## Ag(NO$_3$)$_2$ (space group P2$_1$/c)
r2SCAN+rVV10 results
mean phonon frequency (Ag): 127 cm-1
mean phonon frequency (N): 913 cm-1
mean phonon frequency (O): 484 cm-1

## PdMnAsO<sub>6</sub> (space group C2/c)
r2SCAN+U results
mean phonon frequency: 418 cm-1
Debye temperature of the mean phonon frequency: 802 K
widest phonon gap: 24 cm-1
zero point energy: 77.8 meV/atom
isochoric specific heat at 298 K: 0.478 J/(g K)

## Ca2MgMnSe4 (space group P2/m)
r2SCAN results
mean phonon frequency (Ca): 180 cm-1
mean phonon frequency (Mg): 189 cm-1
mean phonon frequency (Mn): 117 cm-1
mean phonon frequency (Se): 130 cm-1

## semi-Heusler CuMnSb
r2SCAN results
mean phonon frequency (Mn): 133 cm-1
mean phonon frequency (Cu): 157 cm-1
mean phonon frequency (Sb): 125 cm-1

## BaSr2RhO5 (space group Immm)
r2SCAN results
mean phonon frequency (Ba): 89 cm-1
mean phonon frequency (Sr): 157 cm-1
mean phonon frequency (Rh): 255 cm-1
mean phonon frequency (O): 363 cm-1

## CoSrOSe (space group P6<sub>3</sub>mc)
r2SCAN results
mean phonon frequency (Sr): 130 cm-1
mean phonon frequency (Co): 185 cm-1
mean phonon frequency (O): 380 cm-1
mean phonon frequency (Se): 145 cm-1

## I6 O18 Ti1 Tl2 (space group R$\bar{3}$)
r2SCAN results
mean phonon frequency (Tl): 43 cm-1
mean phonon frequency (Ti): 300 cm-1
mean phonon frequency (I): 190 cm-1
mean phonon frequency (O): 397 cm-1

## CuC6O4N8H4 (space group P-1)
r2SCAN+rVV10 results
mean phonon frequency (Cu): 196 cm-1
mean phonon frequency (C): 859 cm-1
mean phonon frequency (O): 470 cm-1
mean phonon frequency (N): 719 cm-1
mean phonon frequency (H): 1691 cm-1

## Eu<sub>4</sub>OCl<sub>6</sub> (space group P6<sub>3</sub>mc)
r2SCAN+rVV10 results
mean phonon frequency (Eu): 90 cm-1
mean phonon frequency (O): 365 cm-1
mean phonon frequency (Cl): 156 cm-1

## Ca4ZnO5 (space group I4)
r2SCAN results
mean phonon frequency (Ca): 246 cm-1
mean phonon frequency (Zn): 126 cm-1
mean phonon frequency (O): 351 cm-1

## NbNaSeS (space group P6<sub>3</sub>mc)
r2SCAN results
mean phonon frequency (Na): 179 cm-1
mean phonon frequency (Nb): 210 cm-1
mean phonon frequency (Se): 178 cm-1
mean phonon frequency (S): 284 cm-1

## AgSrAs (space group P6<sub>3</sub>/mmc)
r2SCAN results
mean phonon frequency: 112 cm-1
Debye temperature of the mean phonon frequency: 215 K
widest phonon gap: 0 cm-1
zero point energy: 20.8 meV/atom
isochoric specific heat at 298 K: 0.269 J/(g K)
observed: Debye temperature = 220 K (single crystal, calorimetric, low-temperature Cp/T fit with T^3 and T^5 terms)